First-principles data

antifluorite Na2Se; r2SCAN-L; cell volume per atom: 25.5 Å³/atom [experiment: volume = 26.31 Å³/atom (diffraction)]
NiSi3P4 in Pmn21; DFT-r2SCAN; cell volume per atom: 17.3 Å³/atom [experiment: NiSi3P4 (I-42m): volume = 17.22 Å³/atom (diffraction)]
WNb2S6 in P-6m2; r2SCAN+D3(BJ); cell volume per atom: 19.3 Å³/atom
C40 TaSi2; PET-MAD (a learned potential that was trained on r2SCAN), at its own relaxed structure and not DFT's; cell volume per atom: 14.2 Å³/atom [experiment: volume = 14.47 Å³/atom (diffraction)]
La5Pd5Zn2 in C2/m; DFT-r2SCAN; cell volume per atom: 24.2 Å³/atom
Sr2PdSe in R-3m; r2SCANh; cell volume per atom: 30.4 Å³/atom
NaLiSe in P42/mmc; SCAN+rVV10; cell volume per atom: 22.1 Å³/atom
Rb6H2I3Br in C2/m; r2SCAN+rVV10; cell volume per atom: 40.0 Å³/atom
C17H14CoN2O4 in P-1; r2SCAN+rVV10; cell volume per atom: 9.0 Å³/atom
Mg3PdAu12 in P4/mmm; DFT-r2SCAN; cell volume per atom: 17.2 Å³/atom
Mg5Zn2Al in P63/mmc; DFT-r2SCAN; cell volume per atom: 20.5 Å³/atom
Se8S in P2/c; r2SCAN+rVV10; cell volume per atom: 27.7 Å³/atom
CrCo2 in Pnma; DFT-r2SCAN; cell volume per atom: 10.3 Å³/atom
IrRhGe2 in Pmc21, 1 + 1 superlattice; DFT-r2SCAN; cell volume per atom: 15.4 Å³/atom
Ti3B4 in Immm; DFT-r2SCAN; cell volume per atom: 9.7 Å³/atom
Ca4GaSn in P4/mmm; DFT-r2SCAN; cell volume per atom: 34.5 Å³/atom
SrIrGe2 in Cmcm; DFT-r2SCAN; cell volume per atom: 21.3 Å³/atom
Sr3Sn2O7 in Cmc21; DFT-r2SCAN; cell volume per atom: 14.2 Å³/atom [experiment: Sr3Sn2O7 (Cmcm): volume = 14.12 Å³/atom (diffraction)]
RhPt2Ag in R-3m; DFT-r2SCAN; cell volume per atom: 15.3 Å³/atom
Sc4InGaC2 in P-6m2; DFT-r2SCAN; cell volume per atom: 17.9 Å³/atom
BaFeSi4O10 in P4/ncc; r2SCAN+U; cell volume per atom: 14.4 Å³/atom [experiment: volume = 14.19 Å³/atom (diffraction)]
Y2RhSi2 in P4/mbm; DFT-r2SCAN; cell volume per atom: 19.1 Å³/atom
Nb4AlC2 in P63/mmc; DFT-r2SCAN; cell volume per atom: 14.4 Å³/atom
L12 Pd3Au; EAM (force field); cell volume per atom: 15.3 Å³/atom
Zr2Sn in Pnma; DFT-r2SCAN; cell volume per atom: 22.3 Å³/atom
NbTiPd2Cu2Al2 in P-4m2; DFT-r2SCAN; cell volume per atom: 14.5 Å³/atom
Cu3Mn4ThO12 in Im-3; DFT-r2SCAN; cell volume per atom: 9.9 Å³/atom [experiment: volume = 9.96 Å³/atom (diffraction)]
YZrZn in P4/nmm; DFT-r2SCAN; cell volume per atom: 23.7 Å³/atom
Y3Ta7O22 in P312; DFT-HSE06; cell volume per atom: 13.1 Å³/atom
MgHfTeO6 in P42nm; DFT-r2SCAN; cell volume per atom: 11.6 Å³/atom
Ba2Ag2In in Immm; HSEsol; cell volume per atom: 30.6 Å³/atom
Sr2CuAgN in P4/mmm; DFT-r2SCAN; cell volume per atom: 21.8 Å³/atom